First-principles data

BiMn4Sb3 (space group Pmm2, #25)
functional: DFT (r2SCAN)
hull distance: 3 meV per atom
energy of cohesion: 3.04 eV/atom
density of states at the Fermi level: 0.40 per eV per atom
bare linear specific-heat coefficient γb: 7.60 mJ/(mol K²)
mass density: 7.39 g/cc
spin-orbit-corrected formation energy per atom: -0.176 eV/atom

amorphous Hf50Si23Lu14Al13 oxide
functional: r2SCAN+rVV10
remark: a learned potential made the glass
S_vib at T = 300 K: 2.23 k_B per atom
vibrational zero-point energy: 77.6 meV per atom

VSi2C3 (space group Cmc21, #36), 56% unlike-species pairs, Cmc21 ordering
functional: PBEsol+DMFT
Sommerfeld constant: 15.342 mJ/(mol K²)

Sc5Ir4Ag (space group P4/mmm)
functional: DFT (r2SCAN)
hull distance: 0.0 meV per atom
energy of cohesion: 6.12 eV/atom
density of states at the Fermi level: 0.27 per eV per atom
bare linear specific-heat coefficient γb: 6.3 mJ/(mol K²)
mass density: 10.61 g/cc
spin-orbit-corrected formation energy per atom: -0.957 eV/atom

OsIn2Ba3O9 (space group Immm, #71)
functional: DFT (r2SCAN)
hull distance: 0.0 meV per atom
energy of cohesion: 5.21 eV/atom
density of states at the Fermi level: 0.34 per eV per atom
bare linear specific-heat coefficient γb: 12.0 mJ/(mol K²)
mass density: 7.51 g/cc
spin-orbit-corrected formation energy per atom: -2.237 eV/atom

CrAgO4 (space group Cmcm, #63)
functional: DFT (r2SCAN)
hull distance: 53 meV per atom
energy of cohesion: 4.17 eV/atom
density of states at the Fermi level: 0.07 per eV per atom
bare linear specific-heat coefficient γb: 0.96 mJ/(mol K²)
mass density: 4.43 g/cc

cubic boron arsenide (BAs)
functional: harmonic phonons in HSE06 (as a correction to r2SCAN's)
S_vib (298 K, HSE06): 30.4 J/(mol K)
heat capacity at 298 K in the harmonic approximation (HSE06): 33.4 J/(mol K)
high-to-low edge ratio of the lowest-lying vibrational band gap with the HSE06 hybrid functional (1 for a gapless spectrum): 1.95
maximum HSE06 phonon frequency at Γ (no NAC): 718 cm^-1
largest imaginary phonon frequency (HSE06, given as negative, 0 if none): 0 cm^-1
HSE06 frequency of the softest zone-centre optic mode (negative when imaginary): 718 cm^-1
expt.: standard entropy = 31.5 J/(mol K) (298 K), heat capacity = 34.99 J/(mol K) (298 K), highest zone-centre phonon = 698 cm⁻¹ (zinc blende, single crystal, 294 K, Raman spectroscopy)

InNiCoMg (space group F-43m, #216)
functional: PBEsol+DMFT
Sommerfeld constant: 12.108 mJ/(mol K²)

RhMo4Nb5 (space group P4/mmm, #123)
functional: DFT (r2SCAN)
hull distance: 28 meV per atom
energy of cohesion: 6.20 eV/atom
density of states at the Fermi level: 0.58 per eV per atom
bare linear specific-heat coefficient γb: 13.6 mJ/(mol K²)
mass density: 9.53 g/cc

ScAgCaS3 (space group P21/m, #11)
functional: DFT (r2SCAN)
Cv (T = 50 K): 37.8 J/(mol K)
Cv (T = 100 K): 86.4 J/(mol K)
Cv (T = 200 K): 127.2 J/(mol K)
Cv (T = 298 K): 138.6 J/(mol K)
Cv (T = 600 K): 147.0 J/(mol K)
Cv (T = 1000 K): 148.8 J/(mol K)

Ni3Mg2Si Laves phase, under uniaxial strain of -2% in the [0001] direction
functional: PBEsol+DMFT
Sommerfeld constant: 6.360 mJ/(mol K²)

Sr7ZrB6O18 (space group R-3, #148)
functional: DFT (r2SCAN)
V(300 K): 13.50 Å^3/atom
crystal density (300 K): 4.06 g/cc
static bulk modulus B0: 45 GPa
constant-pressure heat capacity at 300 K: 554 J/(mol K)
specific heat capacity at 300 K: 0.523 J g⁻¹ K⁻¹

FeCaOSe (space group Pnma, #62)
functional: DFT (r2SCAN)
vibrational entropy S_vib at T = 50 K: 11.2 J/(mol K)
vibrational entropy S_vib at T = 100 K: 37.6 J/(mol K)
vibrational entropy S_vib at T = 200 K: 83.2 J/(mol K)
vibrational entropy S_vib at T = 298 K: 116.8 J/(mol K)
vibrational entropy S_vib at T = 600 K: 181.6 J/(mol K)
vibrational entropy S_vib at T = 1000 K: 231.6 J/(mol K)

GaTi3B (space group Pm-3m, #221)
functional: PBEsol+DMFT
Sommerfeld constant: 9.070 mJ/(mol K²)

ZnFe2RuC (space group P4/mmm, #123), under uniaxial strain of +2.4% in the [001] direction
functional: PBEsol+DMFT
Sommerfeld constant: 86.45 mJ/(mol K²)

Ag6MgCa12 (space group Im-3, #204)
functional: DFT (r2SCAN)
hull distance: 47 meV per atom
energy of cohesion: 2.49 eV/atom
density of states at the Fermi level: 0.87 per eV per atom
bare linear specific-heat coefficient γb: 38.9 mJ/(mol K²)
mass density: 3.17 g/cc

In3AgAs2Te2 (space group P-4m2, #115)
functional: DFT (r2SCAN)
lowest optical-branch frequency at the BZ center (negative for an imaginary mode): 27.28 cm^-1
mean coefficient of linear thermal expansion at T = 300 K: 6.412 ppm/°C
macroscopic Grüneisen parameter at 300 K: 0.730
Cp at 300 K: 193.36 J/(mol K)
entropy at 298.15 K: 344.24 J/(mol K)

MnCr2V (space group F-43m, #216)
functional: DFT (r2SCAN)
hull distance: 30 meV per atom
energy of cohesion: 3.80 eV/atom
density of states at the Fermi level: 0.19 per eV per atom
bare linear specific-heat coefficient γb: 1.76 mJ/(mol K²)
mass density: 6.64 g/cc

Co2Rh3 (space group Cmmm, #65)
functional: PBEsol+DMFT
Sommerfeld constant: 43.120 mJ/(mol K²)

Y3Fe7Cu2 (space group R-3m)
functional: DFT (r2SCAN)
hull distance: 104 meV per atom
energy of cohesion: 4.38 eV/atom
density of states at the Fermi level: 0.72 per eV per atom
bare linear specific-heat coefficient γb: 20.3 mJ/(mol K²)
mass density: 6.89 g/cc

Zn2Pt5Ba5 (space group C2/m, #12)
functional: DFT (r2SCAN)
hull distance: 67 meV per atom
energy of cohesion: 4.21 eV/atom
density of states at the Fermi level: 0.24 per eV per atom
bare linear specific-heat coefficient γb: 6.8 mJ/(mol K²)
mass density: 8.95 g/cc
spin-orbit-corrected formation energy per atom: -0.697 eV/atom

BiAg5Pd6 (space group Immm, #71)
functional: DFT (r2SCAN)
hull distance: 7 meV per atom
energy of cohesion: 3.57 eV/atom
density of states at the Fermi level: 0.28 per eV per atom
bare linear specific-heat coefficient γb: 8.0 mJ/(mol K²)
mass density: 11.52 g/cc
spin-orbit-corrected formation energy per atom: -0.113 eV/atom

Pd2PtAg5 (space group Pbam)
functional: DFT (r2SCAN)
hull distance: 26 meV per atom
energy of cohesion: 3.58 eV/atom
density of states at the Fermi level: 0.33 per eV per atom
bare linear specific-heat coefficient γb: 6.24 mJ/(mol K²)
mass density: 12.05 g/cc
spin-orbit-corrected formation energy per atom: -0.045 eV/atom

Fe5Si (space group C2/m, #12)
functional: DFT (r2SCAN)
hull distance: 36 meV per atom
energy of cohesion: 4.79 eV/atom
density of states at the Fermi level: 0.47 per eV per atom
bare linear specific-heat coefficient γb: 6.66 mJ/(mol K²)
mass density: 7.37 g/cc

MnPt6Sn (space group P4/mmm)
functional: DFT (r2SCAN)
hull distance: 12 meV per atom
energy of cohesion: 5.51 eV/atom
density of states at the Fermi level: 0.73 per eV per atom
bare linear specific-heat coefficient γb: 13.68 mJ/(mol K²)
mass density: 17.82 g/cc
spin-orbit-corrected formation energy per atom: -0.411 eV/atom

L10 VIr (space group P4/mmm)
functional: DFT (r2SCAN)
hull distance: 42 meV per atom
energy of cohesion: 6.46 eV/atom
density of states at the Fermi level: 0.78 per eV per atom
bare linear specific-heat coefficient γb: 3.70 mJ/(mol K²)
mass density: 14.71 g/cc
spin-orbit-corrected formation energy per atom: -0.563 eV/atom

non-crystalline Fe0.7P0.17C0.07B0.06
functional: DFT (r2SCAN)
remark: a learned potential made the glass
S_vib at T = 300 K: 3.09 k_B per atom
vibrational zero-point energy: 48.0 meV per atom

HfTi3P4 (space group P3m1)
functional: DFT (r2SCAN)
hull distance: 7 meV per atom
energy of cohesion: 5.58 eV/atom
density of states at the Fermi level: 0.37 per eV per atom
bare linear specific-heat coefficient γb: 6.96 mJ/(mol K²)
mass density: 5.74 g/cc
spin-orbit-corrected formation energy per atom: -1.338 eV/atom

GaIr3La4 (space group Pmm2, #25)
functional: DFT (r2SCAN)
hull distance: 47 meV per atom
energy of cohesion: 5.74 eV/atom
density of states at the Fermi level: 0.51 per eV per atom
bare linear specific-heat coefficient γb: 9.68 mJ/(mol K²)
mass density: 10 g/cc
spin-orbit-corrected formation energy per atom: -0.729 eV/atom

In2MgLa (space group P4/mmm, #123)
functional: DFT (r2SCAN)
hull distance: 36 meV per atom
energy of cohesion: 3.11 eV/atom
density of states at the Fermi level: 0.36 per eV per atom
bare linear specific-heat coefficient γb: 3.36 mJ/(mol K²)
mass density: 6.08 g/cc

W2TiHfSi2 (space group Amm2, #38)
functional: PBEsol+DMFT
Sommerfeld constant: 7.386 mJ/(mol K²)

Pt3OsCe2Si4 (space group P-4m2, #115)
functional: DFT (r2SCAN)
hull distance: 0.0 meV per atom
energy of cohesion: 6.28 eV/atom
density of states at the Fermi level: 0.45 per eV per atom
bare linear specific-heat coefficient γb: 10.6 mJ/(mol K²)
mass density: 11.08 g/cc
spin-orbit-corrected formation energy per atom: -1.094 eV/atom